Calculated properties

compound  space group  system  functional  result  lab value
forsterite (magnesium orthosilicate)  -  -  HSEsol  volume per atom 10.1 Å3/atom  volume 10.37 Å³/atom (diffraction)
Cs2TlAlF6  Fm-3m  -  r²SCAN shifted to the HSE06 gap with spin–orbit coupling  absorption threshold for vertical transitions at α = 10 μm⁻¹ 6.47 eV; α at 589 nm (direct transitions only) 0.00 per μm; ideal PCE at 0.5 μm absorber thickness (direct transitions only) 0.0 %  -
orthorhombic Pd2NdSi  No. 62  -  r2SCAN  PDOS(E$_{F}$) of neodymium 5d orbitals per eV per atom of Nd 0.58; PDOS(E$_{F}$) of palladium 4d orbitals per eV per atom of Pd 0.19; PDOS(E$_{F}$) of silicon 3p orbitals per eV per atom of Si 0.41  -
Mo3GeSi2  P4/mmm  on the lattice of Ru3GeSi2  LDA (VWN)  calculated band gap 0.00 eV  -